{"compound": "Y3Cu3Sb4", "space_group": "I-43d, no. 220", "method": "HSE06 hybrid DFT", "HSE06 lattice thermal conductivity in the a direction at 300 K from the phonon BTE [W/mK]": 2.54, "HSE06 phonon thermal conductivity in the b direction at 300 K from Boltzmann transport theory [W/mK]": 2.54, "component of the lattice thermal conductivity tensor along c at 300 K (DFT-HSE06, BTE) [W/mK]": 2.54, "MFP below which phonons contribute 50% of κ_lat at 300 K (HSE06, BTE) [nm]": 26.5, "mean lattice contribution to the thermal conductivity at 300 K with all elements monoisotopic (Boltzmann equation, HSE06) [W/mK]": 2.56, "HSE06-BTE ratio of four-phonon to total scattering for heat-conducting modes at T = 300 K [%]": 5.5, "experiment": "thermal conductivity 3.8 W/(m K) (300 K, less the electrons' part)"}
{"compound": "TiSnO4", "space_group": "Cmm2, no. 35", "method": "HSE06 hybrid DFT", "HSE06 lattice thermal conductivity in the a direction at 300 K from the phonon BTE [W/mK]": 8.74, "HSE06 phonon thermal conductivity in the b direction at 300 K from Boltzmann transport theory [W/mK]": 13.43, "component of the lattice thermal conductivity tensor along c at 300 K (DFT-HSE06, BTE) [W/mK]": 16.71, "MFP below which phonons contribute 50% of κ_lat at 300 K (HSE06, BTE) [nm]": 35.9, "mean lattice contribution to the thermal conductivity at 300 K with all elements monoisotopic (Boltzmann equation, HSE06) [W/mK]": 13.11, "HSE06-BTE ratio of four-phonon to total scattering for heat-conducting modes at T = 300 K [%]": 10.3}
{"compound": "BeGa2O4", "space_group": "R-3, no. 148", "method": "HSE06 hybrid DFT", "HSE06 lattice thermal conductivity in the a direction at 300 K from the phonon BTE [W/mK]": 13.13, "HSE06 phonon thermal conductivity in the b direction at 300 K from Boltzmann transport theory [W/mK]": 13.13, "component of the lattice thermal conductivity tensor along c at 300 K (DFT-HSE06, BTE) [W/mK]": 21.67, "MFP below which phonons contribute 50% of κ_lat at 300 K (HSE06, BTE) [nm]": 125.1, "mean lattice contribution to the thermal conductivity at 300 K with all elements monoisotopic (Boltzmann equation, HSE06) [W/mK]": 16.15, "HSE06-BTE ratio of four-phonon to total scattering for heat-conducting modes at T = 300 K [%]": 4.0}
{"compound": "CuHg2InS4", "space_group": "Pmn21", "method": "HSE06 hybrid DFT", "HSE06 lattice thermal conductivity in the a direction at 300 K from the phonon BTE [W/mK]": 1.91, "HSE06 phonon thermal conductivity in the b direction at 300 K from Boltzmann transport theory [W/mK]": 1.31, "component of the lattice thermal conductivity tensor along c at 300 K (DFT-HSE06, BTE) [W/mK]": 1.44, "MFP below which phonons contribute 50% of κ_lat at 300 K (HSE06, BTE) [nm]": 50.0, "mean lattice contribution to the thermal conductivity at 300 K with all elements monoisotopic (Boltzmann equation, HSE06) [W/mK]": 1.56, "HSE06-BTE ratio of four-phonon to total scattering for heat-conducting modes at T = 300 K [%]": 31.6}